- chalcopyrite CuAlS2, under an applied pressure of 4 GPa: PET-MAD-S 1.6 (machine-learned potential) cell volume per atom 18 Å³/atom [experiment: CuAlS2 (I-42d) at ambient pressure: volume = 18.57 Å³/atom (diffraction)]
- monoclinic TaWO4 in Cm, No. 8, 2D slab, 2 monolayers: HISS density of states within about 0.2 eV of the Fermi energy 0.126 states/eV per atom
- monoclinic V2MoPt8 in C2/m, No. 12: r2SCAN DOS at E_F 0.71 per eV per atom
- tetragonal Ba2Mn2OSe2F2 (103) surface in I4/mmm, No. 139, a half-occupied layer of MnO termination above Se, from the bulk band edges: HSE06 valence band maximum below the vacuum level 4.5 eV
- monoclinic CaMo3(BO3)4 in C2, No. 5: r2SCAN+U F_vib including zero-point energy at 50 K 98 meV atom⁻¹, F_vib including zero-point energy at 100 K 97 meV atom⁻¹, F_vib including zero-point energy at 200 K 90 meV atom⁻¹, F_vib including zero-point energy at 298 K 77 meV atom⁻¹, F_vib including zero-point energy at 600 K 8 meV atom⁻¹, F_vib including zero-point energy at 1000 K -134 meV atom⁻¹
- cubic Cu3NiSe4 in P-43m, No. 215: HSE06 highest Ni on-site moment magnitude within atom-centered spheres 1.20 Bohr magnetons
- trigonal BaSi4O9 in P321, No. 150: r2SCAN (remark: signs depend on the cell's orientation) piezoelectric strain tensor component d11 -0.1 pC/N, piezoelectric strain tensor component d14 -0.3 pC/N
- cubic Ba2ScHfS6 in Fm-3m, No. 225: r2SCAN+rVV10 mean net atomic charge of Ba from Bader analysis 1.57 e, mean net atomic charge of Sc from Bader analysis 1.86 e, mean net atomic charge of Hf from Bader analysis 2.26 e, mean net atomic charge of S from Bader analysis -1.21 e